Calculated properties

Q: What does r2SCAN+U give for orthorhombic CaCoSnO$_4$ (Imma, #74)?
A: The calculated band gap is 2.29 eV.

Task: estimate the SCAN result for monoclinic AlBiSe (P2$_1$/m, #11) (uniaxial strain ∥ [010]: +2.4%, transverse dimensions constant).
Answer: calculated band gap 0.93 eV

Q: What does hybrid DFT (HSE06) give for rhombohedral Na$_3$TlF$_6$ (R3, #146)?
A: The calculated band gap is 5.47 eV.

Task: estimate the hybrid DFT (HSE06) result for cubic Ba$_2$MnTeO$_6$ (Fm$\bar{3}$m, #225).
Answer: calculated band gap 2.55 eV

Task: estimate the hybrid DFT (HSE06) result for trigonal CsNi$_2$S$_3$ (P$\bar{3}$m1, #164).
Answer: calculated band gap 1.36 eV

Q: What does hybrid DFT (HSE06) give for TiPtSi (Pnma)?
A: The calculated band gap is 0.00 eV.

Q: What does hybrid DFT (HSE06) give for monoclinic Ba$_2$BiNbO$_6$ (C2/m, #12) (+0.8% strain applied along the [001] axis)?
A: The calculated band gap is 3.06 eV.
Experiment gives Ba2BiNbO6 (double perovskite, R-3) a band gap of 2.8 eV (film, 300 K, UV-vis-NIR absorption).

Task: estimate the DFT (r2SCAN) result for tetragonal NbZn (P4/mmm, #123).
Answer: calculated band gap 0.00 eV